Q: What does r²SCAN+rVV10 give for Ca2LaIr (Cmcm, no. 63)?
A: The reflectance at 450 nm is 44 %, the reflectance at 550 nm is 48 %, the reflectance at 633 nm is 51 % and the reflectance at 650 nm is 52 %.

Q: What does DFT-r2SCAN give for Tl2PbNp3O12 (R-3m, no. 166)?
A: The net spin magnetic moment including spin–orbit interaction is 0.89 μB per formula unit.

Q: What does DFT-HSE06 give for Ho2Se3 (Fddd) (remark: 4f levels left out)?
A: The calculated band gap is 1.97 eV.

Task: estimate the r²SCAN+rVV10 with HSE06 band edges result for BN (110) [F-43m] on top of YNiBi (110) [F-43m].
Answer: VBM of BN relative to YNiBi -3.06 eV and CBM of BN relative to YNiBi 2.52 eV

Task: estimate the DFT-r2SCAN result for TaV4W (F-43m, no. 216).
Answer: partial DOS of Ta 5d states at EF per eV and Ta atom 0.045, partial DOS of V 3d states at EF per eV and V atom 0.27 and partial DOS of W 5d states at EF per eV and W atom 0.040

Task: estimate the r²SCAN+SOC result for free carriers (electrons) in AgO (I41/a, no. 88) (remark: The undoped crystal's own electrons and holes change the coefficient by 10 μV/K or more up to 10¹⁹ per cm³ at 300 K, up to 10²⁰ at 600 K and up to 10²¹ at 900 K, and the second set's often at heavier doping and lower temperature too. Those values hang on the gap, and on giving electrons and holes the same relaxation time. r2SCAN usually makes a gap too narrow. HSE06 gives these bands a gap of 0.89 eV).
Answer: thermopower S with 1e+18 carriers/cm³ at 600 K -54 uV/K, thermopower S with 1e+19 carriers/cm³ at 600 K -81 uV/K, thermopower S with 1e+20 carriers/cm³ at 600 K -224 uV/K and thermopower S with 1e+21 carriers/cm³ at 600 K -124 uV/K

Task: estimate the DFT-r2SCAN result for RhCu5 (C2/m, no. 12).
Answer: formation energy from the elements 0.01 eV/atom

Task: estimate the DFT-PBEsol result for CaNi3ZnAl (P2/m, no. 10) (ε = -1.5% along [100], all other strain components zero).
Answer: lowest optical-branch frequency at the BZ center (negative for an imaginary mode) 118.3 cm⁻¹

Task: estimate the r²SCAN+U result for SrCrSn2F8 (Pmmm).
Answer: absolute value of eQV_zz/h at the chromium nucleus 22.0 MHz, Cr NQR frequency ν_NQR (highest line) 11.5 MHz, electric field gradient Vzz at Sn -9.43 ×10²¹ V/m² and quadrupole asymmetry parameter for tin 0.89

Task: estimate the DFT-r2SCAN result for RbCN5O3 (P21/c, no. 14).
Answer: volume per atom 13.9 Å^3/atom

Task: estimate the WC result for Mn3Si4 (I4/mmm, no. 139) (spin polarization neglected).
Answer: calculated band gap 0.00 eV

Q: What does r²SCAN+rVV10 with HSE06 band edges give for C on Sb's site in zinc-blende InSb (F-43m) (in the growth that favours it most)?
A: The defect formation energy with EF halfway between the VBM and CBM is 2.86 eV.

Q: What does DFT-r2SCAN give for Ca2Sb2O7 (Fd-3m) (remark: without LO-TO splitting)?
A: The highest phonon wavenumber at q = 0 (without LO–TO splitting) is 810 cm⁻¹.

Q: What does DFT-r2SCAN give for ordered LaPt2Sn1.5Ge0.5 (P-4m2, no. 115)?
A: The germanium 4p occupation number per atom is 2.8 and the occupied Ge 4p band center relative to the Fermi level is -3.51 eV.

Q: What does DFT-r2SCAN give for the CuNbWO6 (001) surface (P-421m, no. 113) (on: cation)?
A: The E_ads(CO) on a metal or metalloid ion is -0.96 eV, the E_ads(H2O) on a metal or metalloid ion is -0.55 eV and the adsorption energy difference (CO minus H2O) at a metal or metalloid cation site is -0.42 eV.

Q: What does DFT-r2SCAN give for Sr3Fe2O7 (I4/mmm, no. 139)?
A: The magnetic moment per atom is 0.00 μB/atom.

Q: What does r²SCAN with HSE06 band edges give for Sr on the In site in Sr2In2O5 (C2/m, no. 12) (under the most favorable growth conditions for the defect) (remark: further charges may be stable)?
A: The defect formation energy with EF halfway between the VBM and CBM is 0.76 eV.

Task: estimate the DFT-PBEsol result for ordered Mg0.6Zn0.4Te (I-4m2, no. 119).
Answer: lowest optical-branch frequency at the BZ center (negative for an imaginary mode) 31.71 cm⁻¹

Task: estimate the DFT-r2SCAN result for BaRuAs (P4/nmm) (+1% biaxial strain in the (001) plane).
Answer: mean density of states in a window of roughly ±0.2 eV centred on EF 0.596 states/eV per atom, elastic strain energy 2.218 meV per atom and avg. in-plane stress (+ = tension) 1.226 GPa

Task: estimate the r²SCAN+U result for double perovskite Sr2NiTeO6 (C2/m, no. 12).
Answer: calculated band gap 2.96 eV
Measurements on it find a band gap of 3.97 eV (powder, diffuse reflectance).

Q: What does DFT-PBE give for LaV2Al20 (Fd-3m)?
A: The lattice constant a is 14.596 Å.
In the lab, it shows a = 14.622 Å (CeCr2Al20-type cubic, powder, 300 K, X-ray diffraction).

Task: estimate the DFT-PBEsol result for a neutral Hf-site vacancy (site 2 of 2) in HfSnO4 (Pmmm, no. 47) (24-atom supercell, referenced to the pure elements).
Answer: defect formation enthalpy ΔHf 17.77 eV

Task: estimate the r²SCAN+SOC result for free carriers (electrons) in Cs2GeCl6 (Fm-3m, no. 225).
Answer: thermopower S with 1e+18 carriers/cm³ at 900 K -579 uV/K, thermopower S with 1e+19 carriers/cm³ at 900 K -382 uV/K, thermopower S with 1e+20 carriers/cm³ at 900 K -194 uV/K and thermopower S with 1e+21 carriers/cm³ at 900 K -54 uV/K

Task: estimate the DFT-HSE06 result for HCl (Cmc21, no. 36).
Answer: calculated band gap 7.26 eV